Crystal; Symmetry; Case; observed; Method; Result
metacinnabar (mercury(II) sulfide); -; -; "HgS (cinnabar, P3121): longitudinal speed of sound = 2.4 km/s, transverse speed of sound = 1.27 km/s; HgS (phase not stated): Debye temperature = 152 K (calorimetric, extrapolated to 0 K)"; PET-OMAD-S (machine-learned potential); "longitudinal sound speed in the polycrystalline material 3.175 km/s; vt (polycrystal) 1.347 km/s; Debye temperature from elastic wave velocities 154.4 K"
AuAlSiTe₄; No. 5; -; -; r2SCAN+rVV10; "mass per unit volume 5.78 g/cm^3; signed distance to the hull of all other phases (positive above) 58 meV atom⁻¹; cohesive energy Ec 3.39 eV per atom"
HfB2O5; P21/c; -; -; HSE; calculated smallest direct band-gap energy Eg,dir 6.42 eV
WMoN; No. 160; on the lattice of TaMoN; -; PET-OMat-S (machine-learned potential); lowest q = 0 optical phonon frequency ν_opt (minus sign if imaginary) 130.6 cm-1
NiAs-type MnSb; P63/mmc; -; ordered moment = 3.3 μB (NiAs type, powder, for Mn, 293 K, magnetic form factor extrapolated to zero scattering vector, neutron diffraction), saturation magnetisation = 0.89 T (pyrrhotite type, 298 K); r²SCAN; "highest magnetic moment on any atom 3.88 Bohr magnetons; μ0M 1.00 T; Fermi-level spin polarization magnitude 4 %; min(E_non-FM) − EFM 77 meV per magnetic atom"
Sb2Te2S; R-3m; -; -; r2SCAN+D4; volume 30.2 A^3/atom
Pd₃SnH; No. 221; -; -; r²SCAN; E_form -0.37 eV per atom
Os₃Sb₂As₄; No. 14; -; -; r²SCAN; volume 18.6 A^3/atom
ThPt₂; No. 139; -; -; r²SCAN; "lowest principal plasma energy 4.32 eV; solar absorption efficiency of a flat surface 48 %; Q_LSP (−ε′/ε″) at 633 nm 0.00; reflectance at 633 nm 53 %; T_vis (daylight, 10 nm thick film) 20 %"
ordered BaSe₀.₇₅S₀.₂₅; No. 221; -; -; GGA-PBEsol; volume 34.5 A^3/atom
B2 AuZn; Pm-3m; -; volume = 15.58 Å³/atom (diffraction); PBE+D3; volume 15.9 A^3/atom
SrCu₂Ga; No. 166; -; -; GGA-PBE; E_form -0.26 eV per atom
Cr₂SeS₂; No. 12; -; -; r²SCAN; "mass per unit volume 4.58 g/cm^3; signed distance to the hull of all other phases (positive above) 55 meV atom⁻¹; cohesive energy Ec 4.00 eV per atom; density of states at the Fermi level 0.18 per eV per atom"
Ba3Al2Si2; Immm; -; volume = 29.86 Å³/atom (diffraction); r²SCAN; volume 31.7 A^3/atom
NiSnWO₆; No. 149; -; -; r2SCAN+U; "highest magnetic moment on any atom 1.75 Bohr magnetons; μ0M 0.00 T; min(E_non-FM) − EFM -2 meV per magnetic atom"
CeTe2; P4/nmm; -; -; GGA-PBE; "mass per unit volume 7.01 g/cm^3; signed distance to the hull of all other phases (positive above) 9 meV atom⁻¹; cohesive energy Ec 4.30 eV per atom; density of states at the Fermi level 1.29 per eV per atom"